Table 7. First ionization potential of some elements
Element	IE (kJ/mol)
selenium	941
copper	745